| Compound | Space group | Case | Theory | Remark | Result |
|---|---|---|---|---|---|
| tetragonal spinel CoMn2O4 | - | - | DFT-r2SCAN | - | enthalpy of formation -1.86 eV atom⁻¹ |
| triclinic ordered GeSe0.25S0.75 | P-1 | - | r²SCAN+rVV10 | - | volumetric mass density 4.44 g/cm^3; ΔE vs. competing phases 27 meV atom⁻¹; energy of cohesion 3.78 eV atom⁻¹ |
| monoclinic Ba6RhAg2 | P21/c | - | DFT-r2SCAN | - | magnetic moment 0.00 μ_B/atom |
| Tm2S3 | Ia-3 | - | BEEF-vdW | - | enthalpy of formation -2.12 eV atom⁻¹ |
| KH4C2PO6 | P21 | - | DFT-r2SCAN | - | energy above hull (E_hull) 101 meV atom⁻¹; energy of cohesion 4.67 eV atom⁻¹; volumetric mass density 2.11 g/cm^3 |
| Zn2SnGeN4 | I-4 | electrons | HSE06 + SOC | - | highest power factor normalised by the relaxation time at 300 K 1.6 ×10¹⁰ W/(m K² s); highest power factor normalised by the relaxation time at 600 K 4.5 ×10¹⁰ W/(m K² s); highest power factor normalised by the relaxation time at 900 K 8.1 ×10¹⁰ W/(m K² s) |
| Rb2Cu2US4 | C2/m | - | DFT-r2SCAN | - | energy above hull (E_hull) 0.0 meV atom⁻¹; energy of cohesion 4.26 eV atom⁻¹; volumetric mass density 5.18 g/cm^3; E_form (SOC) -1.299 eV atom⁻¹ |
| orthorhombic HfNb5Pd2 | Immm | - | DFT-PBEsol | - | min. optical phonon freq. at Γ (imag. as negative) 65.11 cm-1 |
| orthorhombic NbNi5Pt6 | Cmmm | - | DFT-r2SCAN | - | average volume per atom 13.6 Å³ per atom |
| tetragonal Cs2TcCl4I2 | I4/mmm | neutral Cs vacancy, 36-atom cell | LAK | - | average DOS within approximately ±0.4 eV of the Fermi level 0.891 states/eV per atom |
| orthorhombic ZrRhPdCu | Pmmm | - | DFT-r2SCAN | - | C44 106 GPa; C55 88.8 GPa; C66 105 GPa |
| amorphous BeSiO3 on GaN | - | - | DFT-r2SCAN | a learned potential made the glass | density ρ of the insulating film 2.253 g/cm^3; optical dielectric constant of the insulator 2.289 |
| KPdSn3 | I4mm | - | DFT-r2SCAN | - | enthalpy of formation -0.34 eV atom⁻¹ |
| Mg2SeS | R-3m | - | a hybrid's calculation of manganese's light (HSE06 ΔSCF on r²SCAN+U's structure, scaled to measurement) | - | photon energy of Mn(II) emission 1.893 eV |
| monoclinic CsPbVBr6 | C2 | - | r²SCAN+U+rVV10 shifted to the HSE06 gap | - | long-wavelength refractive index 1.88; optical dielectric constant 3.53; refractive index at 589 nm 2.04; static electronic birefringence 0.099; birefringence value (Δn) at λ = 589 nm 0.270; absorption threshold for vertical transitions at α = 1 μm⁻¹ 2.21 eV |
| orthorhombic SrCaGe3 | Cmcm | - | DFT-r2SCAN | - | magnitude of the Ca quadrupole coupling constant 0.622 MHz; position of the highest-frequency peak in the calcium NQR spectrum 0.126 MHz |